{"compound": "NaCaSbO4", "space_group": "P4122", "method": "derived from HSE06, and from the study of self-trapping (r2SCAN, with the carrier's self-interaction removed)", "theoretical band gap Eg less the depth of the STH state [eV]": 2.22}
{"compound": "cesium rubidium plutonium oxide (Cs4RbPu3O12)", "space_group": "I4/mmm", "method": "r2SCAN+U", "average net Bader charge per Cs atom [e]": 0.86, "average net Bader charge per Rb atom [e]": 0.88, "average net Bader charge per Pu atom [e]": 2.68, "average net Bader charge per O atom [e]": -1.03}
{"compound": "Fe0.66B0.22Co0.07Zr0.05 metallic glass", "method": "DFT-r2SCAN", "remark": "a learned potential made the glass", "mass density [g/cm3]": 7.330, "energy of formation from the elements [eV atom⁻¹]": -0.028}
{"compound": "lead strontium sulfide (Pb2SrS3)", "space_group": "Immm", "system": "on the lattice of Ba2SrS3", "method": "PET-MAD-S 1.6 (machine-learned potential)", "lowest zone-centre optic mode frequency (negative when imaginary) [cm^-1]": -94.75}
{"compound": "indium aluminum phosphide (InAl3P4)", "space_group": "I-42m", "method": "M08-HX", "theoretical smallest valence-to-conduction band gap at the same k-point [eV]": 4.189}
{"compound": "yttrium silver mercury fluoride (YAgHg2F8)", "space_group": "I422", "method": "DFT-r2SCAN", "in-plane (ab) electron effective mass [m₀]": 0.52, "electron effective mass me* along the c direction [m₀]": 0.53}
{"compound": "MnRh4Ga3 intermetallic", "space_group": "Pmmm", "method": "DFT-r2SCAN", "Js [T]": 0.50, "spin polarization at the Fermi level [%]": 9}
{"compound": "triiron nitride (Fe3N)", "space_group": "C222_1", "system": "(010)-oriented surface, outermost layer N, subsurface 2 Fe", "method": "DFT-r2SCAN", "surface energy [J m⁻²]": 1.8}
{"compound": "BaPd2Ga5 intermetallic", "space_group": "Immm", "method": "DFT-r2SCAN", "shortest Pd–Ga bond length [Å]": 2.39, "shortest Ba–Ga bond length [Å]": 3.47}
{"compound": "Gd2PdPt3Sn2 intermetallic", "space_group": "P3m1", "method": "DFT-r2SCAN", "net spin moment [μB/atom]": 1.8}
{"compound": "magnesium zinc iron oxide (Mg14ZnFeO16)", "space_group": "P4/mmm", "method": "DFT-r2SCAN", "mean-field critical temperature [K]": 212, "θCW [K]": -203, "spin-wave bandwidth [meV]": 28, "maximum magnon velocity [km/s]": 18}
{"compound": "MnNi2Ga2 intermetallic", "space_group": "P-3m1", "method": "DFT-r2SCAN", "volume-normalised absorption cross-section of a small spherical particle in water over 400–700 nm [μm²/μm³]": 17, "volume-normalised absorption cross-section of a small spherical particle in water over 700–1350 nm [μm²/μm³]": 7.3}
{"compound": "calcium aluminum nitride (Ca3AlN3)", "space_group": "P2_1/c", "system": "N vacancy defect (VN), site 4e at 0.34 0.07 0.68, in the growth that favours it most", "method": "r2SCAN with HSE06 band edges", "ΔEf(q = +3) with the Fermi energy at the VBM [eV]": -2.24, "ΔEf(q = +2) with the Fermi energy at the VBM [eV]": -1.78, "ΔEf(q = +1) with the Fermi energy at the VBM [eV]": -0.48, "ΔEf(q = 0) with the Fermi energy at the VBM [eV]": 2.68, "ΔEf(q = -1) with the Fermi energy at the VBM [eV]": 6.05, "ΔEf(q = -2) with the Fermi energy at the VBM [eV]": 9.76}
{"compound": "PdSn3 intermetallic", "space_group": "Cmcm", "method": "DFT-r2SCAN", "theoretical Eg (with SOC) [eV]": 0.00}
{"compound": "Ga4P2AsSb", "space_group": "P222_1", "method": "DD-r2SCANH", "theoretical largest Eg near the Fermi energy [eV]": 1.321, "theoretical ε(lowest unoccupied) − ε(highest occupied) [eV]": 1.321}
{"compound": "β-selenium(IV) oxide", "space_group": "Pmc2_1", "method": "r2SCAN+rVV10 shifted to the HSE06 gap", "index of refraction along a at a wavelength of 589 nm": 2.13, "refractive index along the b axis at 589 nm": 2.10, "n (E ∥ c, λ = 589 nm)": 1.94, "experimental value": "SeO2 (P42/mbc): refractive index = 1.76 (at 589 nm, in the basal plane), refractive index = 1.76 (at 589 nm)"}
{"compound": "CaZn2As2", "space_group": "P-3m1", "method": "G₀W₀@r2SCAN", "theoretical G0W0 band gap [eV]": 1.44}
{"compound": "ZnInGaSe2S2", "space_group": "C2", "method": "DFT-r2SCAN", "remark": "signs depend on the cell's orientation", "electronic contribution to the Pockels coefficient r43 [pm/V]": -2.68, "electronic contribution to the Pockels coefficient r61 [pm/V]": 2.78, "electronic contribution to the Pockels coefficient r32 [pm/V]": -2.64, "electronic contribution to the Pockels coefficient r12 [pm/V]": 2.82, "electronic contribution to the Pockels coefficient r63 [pm/V]": 0.41, "electronic contribution to the Pockels coefficient r52 [pm/V]": 0.40}
{"compound": "BiAlB2O6", "space_group": "C2/c", "method": "DFT-HSE06", "theoretical band gap [eV]": 4.8}
{"compound": "Sr2EuCu2GaO7", "space_group": "Ima2", "system": "at 600 K", "method": "DFT-r2SCAN", "third-order force as a percentage of the second-order force for classical thermal displacements": 27, "four-phonon percentage of the total scattering rate of heat-carrying phonons": 15, "percentage contribution of tunneling to thermal conductivity": 31}
{"compound": "RhSbS3", "space_group": "Pnma", "system": "Rh vacancy defect (VRh), in the growth that favours it most", "method": "r2SCAN with HSE06 band edges", "remark": "further charges may be stable", "formation energy with the Fermi level at midgap [eV]": 1.39}
{"compound": "cubic barium tin oxide", "method": "DFT-r2SCAN", "lattice thermal conductivity along the a axis at 300 K from the Boltzmann transport equation with r2SCAN [W/m·K]": 8.42, "κph(300 K) parallel to b from the Peierls–Boltzmann equation at the r²SCAN level [W/m·K]": 8.42, "κL along c at 300 K (r2SCAN-BTE) [W/m·K]": 8.42, "Λ at κ_cum/κL = 0.5 (r2SCAN phonon BTE, 300 K) [nm]": 15.6, "average lattice thermal conductivity κL at 300 K without isotope scattering (Boltzmann transport equation, r2SCAN) [W/m·K]": 8.51, "4ph scattering rate Γ_4ph normalised by the total rate for heat-carrying modes at 300 K (BTE with r2SCAN force constants) [%]": 12.0, "experimental value": "thermal conductivity = 13.2 W/(m K) (single crystal, 300 K, 3-omega), thermal conductivity = 9.7 W/(m K) (polycrystal, 95% dense, 295 K, from thermal diffusivity and heat capacity)"}
{"compound": "Mg2In5Ga2 intermetallic", "space_group": "P-1", "method": "DFT-r2SCAN", "mean atomic volume [Å³/atom]": 24}
{"compound": "gallium aluminum nitride (GaAl2N3)", "space_group": "Cm", "method": "DFT-r2SCAN", "elastic stiffness C44 [GPa]": 122, "elastic stiffness C55 [GPa]": 136, "elastic stiffness C66 [GPa]": 117, "elastic stiffness C15 [GPa]": -19.2, "elastic stiffness C25 [GPa]": 15.9, "elastic stiffness C35 [GPa]": 14.6}
{"compound": "Cm4Si3S12", "space_group": "R3c", "method": "DFT-r2SCAN", "Bader partial charge averaged over Cm sites [e]": 1.92, "average net Bader charge per Si atom [e]": 2.70, "average net Bader charge per S atom [e]": -1.32}
{"compound": "Hf6CoAl2 intermetallic", "space_group": "P-62m", "method": "DFT-r2SCAN", "N(EF) with SOC [per eV per atom]": 0.97, "SOC-corrected cohesive energy [eV atom⁻¹]": 5.67}
{"compound": "mohite (dicopper tin trisulfide)", "method": "DFT-r2SCAN", "Pugh's ductility index (B/G)": 2.53, "longitudinal elastic wave velocity (vl) [km/s]": 4.90, "speed of sound (transverse waves) [km/s]": 2.49, "mean acoustic wave velocity [km/s]": 2.79, "Debye temperature [K]": 307, "minimum lattice contribution to the thermal conductivity [W/m·K]": 0.75, "experimental value": "Cu2SnS3 (phase not stated): longitudinal speed of sound = 4.95 km/s (298 K, ultrasonic), Debye temperature = 214 K"}
{"compound": "Y2SbTe", "space_group": "P4/mmm", "system": "on the lattice of In2SbTe", "method": "DFT (LDA)", "near-Fermi-level density of states (DOS, window half-width ≈ 0.2 eV) [states/eV per atom]": 0.362, "Fermi velocity averaged over the Fermi surface [10⁵ m/s]": 7.477}
{"compound": "bronze-phase titania", "system": "+4.5% shear strain between [001] and [010]", "method": "DFT-r2SCAN", "elastic strain energy [meV/atom]": 4.767, "τ_shear [GPa]": 2.848}
{"compound": "europium palladium silicide (EuPd2Si2)", "space_group": "P4/nmm", "method": "MS-B86bl", "ΔHf [eV atom⁻¹]": -0.8}
{"compound": "C11H12F2N4O3", "space_group": "P21", "method": "r2SCAN+rVV10", "average volume of carbon atoms by Bader partitioning [Å3]": 7.5, "average volume of hydrogen atoms by Bader partitioning [Å3]": 5.0, "average volume of oxygen atoms by Bader partitioning [Å3]": 15.0, "average volume of nitrogen atoms by Bader partitioning [Å3]": 15.4, "average volume of fluorine atoms by Bader partitioning [Å3]": 15.8}
{"compound": "titanium niobium oxide (TiNbO4)", "space_group": "P2_1/c", "method": "r2SCAN+U", "E_hull [meV/atom]": 6, "ρ [g/cm3]": 4.96}